With DFT (r2SCAN), we obtain for Fe9Al2In10 [C2] an electronic density of states near the Fermi level (within about 0.4 eV) of 0.416 states/eV per atom, a spin polarization near the Fermi level of -28.51 %, a maximum local spin moment of 2.839 μB and a ΔE_mix vs. C2/m Fe3Al4 and C2/m Fe3In4 of 24.16 meV per atom.
Calculations on Ta2Nb4As3P3 [Imm2, no. 44] with DFT-PBEsol yield an electronic density of states near the Fermi level (within about 0.4 eV) of 0.234 states/eV per atom.
With SCAN, we obtain for W3Si5C8 [P3m1, no. 156] an electronic density of states near the Fermi level (within about 0.4 eV) of 0.299 states/eV per atom.
With DFT (r2SCAN), we obtain for ZrWSn2S8 [C2/m, no. 12] an electronic density of states near the Fermi level (within about 0.4 eV) of 0.355 states/eV per atom.
Calculations on Bi substituting for Si (site 7 of 7) in Sn8Si7C [P1] (1 in 14) with TASK yield an electronic density of states near the Fermi level (within about 0.4 eV) of 0.110 states/eV per atom.
Calculations on L12 CrPt3 [Pm-3m, no. 221] with BLYP yield an electronic density of states near the Fermi level (within about 0.4 eV) of 1.151 states/eV per atom, a spin polarization near the Fermi level of 55.83 % and a maximum local spin moment of 2.891 μB. When it is measured, the ordered moment is 2.88 μB (for Cr, polarized neutron diffraction).
Calculations on TaNiTe5 [Cmcm, no. 63] with DFT (r2SCAN) (remark: doubtful) yield an electronic density of states near the Fermi level (within about 0.4 eV) of 0.302 states/eV per atom.
Calculations on LaY3Bi2AsTe [C2/m, no. 12] with DFT-PBEsol yield an electronic density of states near the Fermi level (within about 0.4 eV) of 0.336 states/eV per atom and a ΔE_mix vs. P2/m La4Bi2AsTe and P2/m Y4Bi2AsTe of 23.75 meV per atom.
With DFT-PBEsol, we obtain for Sn substituting for As (site 1 of 4) in In5AlN2As4 [P3m1, no. 156] (1-in-12 replacement) an electronic density of states near the Fermi level (within about 0.4 eV) of 0.148 states/eV per atom.
With r²SCAN+D3(BJ), we obtain for V2Pt2Se7Te [P3m1, no. 156] (FM) an electronic density of states near the Fermi level (within about 0.4 eV) of 0.439 states/eV per atom, a spin polarization near the Fermi level of 68.95 % and a maximum local spin moment of 1.543 μB.
With DFT (r2SCAN), we obtain for a neutral vacancy on the Zn sublattice (site 2 of 3) in Ca2MgZn4Al3 [P-4m2, no. 115] (30-site supercell) an electronic density of states near the Fermi level (within about 0.4 eV) of 0.425 states/eV per atom.
Calculations on S substituting for P (site 1 of 2) in LiUFe4P4 [Cmmm, no. 65] (doped with 25% sulfur) with HISS yield an electronic density of states near the Fermi level (within about 0.4 eV) of 0.262 states/eV per atom.
Calculations on Zr2PdAl [P4/mmm, no. 123] with HISS yield an electronic density of states near the Fermi level (within about 0.4 eV) of 0.610 states/eV per atom.
Calculations on TaVSi2As2 [P4mm, no. 99] with GAM yield an electronic density of states near the Fermi level (within about 0.4 eV) of 0.288 states/eV per atom.
Calculations on BaPdSn3 [Fmm2] with r²SCAN+SOC yield an electronic density of states near the Fermi level (within about 0.4 eV) of 0.376 states/eV per atom.
Calculations on a neutral vacancy on the Ru sublattice (8-fold site) in Nb2Ru3Al [P4/mmm, no. 123] (24-site supercell) with hybrid DFT (HSE06) yield an electronic density of states near the Fermi level (within about 0.4 eV) of 0.329 states/eV per atom.
Calculations on BaRh6Si4 [P-6m2, no. 187] with BLYP yield an electronic density of states near the Fermi level (within about 0.4 eV) of 0.412 states/eV per atom.
Calculations on Co2Cu2Ag3Al [P4mm, no. 99] with DFT-PBEsol yield an electronic density of states near the Fermi level (within about 0.4 eV) of 0.778 states/eV per atom and a maximum local spin moment of 1.610 μB.
Calculations on a neutral interstitial O atom in Sc2FePt [Fm-3m, no. 225] (32-site supercell) with DFT (r2SCAN) (remark: doubtful: the cells may be in different spin or electronic states, so their differences needn't come from the stated change) yield an electronic density of states near the Fermi level (within about 0.4 eV) of 0.770 states/eV per atom and a total magnetization of the cell of 5.949 μB.
Calculations on a neutral H interstitial in La9ScSn2 [P4/mmm] (24-atom cell) with DFT-PBEsol yield an electronic density of states near the Fermi level (within about 0.4 eV) of 1.216 states/eV per atom.
Calculations on Pt substituting for Ni (site 1 of 3) in Mg3Ni5O8 [R-3m, no. 166] (1-in-10 replacement) with DFT-PBEsol (remark: not the ground state; doubtful: the moment doesn't fit the electron count, so bands are partly filled on this k-mesh) yield an electronic density of states near the Fermi level (within about 0.4 eV) of 0.191 states/eV per atom, a spin polarization near the Fermi level of -51.50 %, a total magnetization of the cell of 12.91 μB and a maximum local spin moment of 1.556 μB.
Calculations on a neutral Y-on-Zn antisite (14-fold site) in MgY3Zn4 [R-3m] (32-atom cell) with DFT (LDA) yield an electronic density of states near the Fermi level (within about 0.4 eV) of 0.737 states/eV per atom.
Calculations on a neutral vacancy on the Mg sublattice (site 1 of 3) in Mg6CrMnO8 [P4/mmm, no. 123] (32-site supercell) with PBEsol+U yield an electronic density of states near the Fermi level (within about 0.4 eV) of 0.059 states/eV per atom, a spin polarization near the Fermi level of 100 %, a total magnetization of the cell of 16 μB and a maximum local spin moment of 4.458 μB.
With vdW-DF2, we obtain for Pb substituting for In in Y4InSnC2 [P-6m2, no. 187] (1-in-4 replacement) an electronic density of states near the Fermi level (within about 0.4 eV) of 0.494 states/eV per atom.
Calculations on Au substituting for Pd in Cu3Au-type PdCu3 (1-in-8 replacement) with optB88-vdW yield an electronic density of states near the Fermi level (within about 0.4 eV) of 0.321 states/eV per atom.
Calculations on PtPd3Mn4 [I4/mmm] (-3.6% uniaxial strain along [100], other dimensions held) with DFT (r2SCAN) yield an electronic density of states near the Fermi level (within about 0.4 eV) of 0.336 states/eV per atom, a highest Γ-point phonon frequency of the simulation cell of 250.8 cm-1, a maximum local spin moment of 4.138 μB, a strain energy of 13.91 meV per atom and a uniaxial stress (tension positive) of -8.569 GPa.
Calculations on TiRh2Pd [P4/mmm, no. 123] with WC yield an electronic density of states near the Fermi level (within about 0.4 eV) of 0.827 states/eV per atom.
Calculations on a neutral interstitial O atom in PdAu3 [Pmm2, no. 25] (32-site supercell) with r²SCAN+D3(BJ) yield an electronic density of states near the Fermi level (within about 0.4 eV) of 0.361 states/eV per atom.
With mBEEF, we obtain for Fe substituting for Ni in Ni2As [Fm-3m, no. 225] (1-in-16 replacement) (remark: doubtful: the cells may be in different spin or electronic states, so their differences needn't come from the stated change) an electronic density of states near the Fermi level (within about 0.4 eV) of 0.630 states/eV per atom.
Calculations on Zr2Ir2Cu2AlGa [P-4m2, no. 115] with hybrid DFT (HSE06) yield an electronic density of states near the Fermi level (within about 0.4 eV) of 0.509 states/eV per atom.
Calculations on C38-type manganese aluminum germanide with DFT (LDA) yield an electronic density of states near the Fermi level (within about 0.4 eV) of 0.619 states/eV per atom, a spin polarization near the Fermi level of -32.21 % and a maximum local spin moment of 1.941 μB. Experiment gives MnAlGe (P4/nmm) an ordered moment of 1.4 μB (powder, for Mn, neutron diffraction).
Calculations on MoCrC [P3m1, no. 156] with DFT (LDA) yield an electronic density of states near the Fermi level (within about 0.4 eV) of 0.731 states/eV per atom.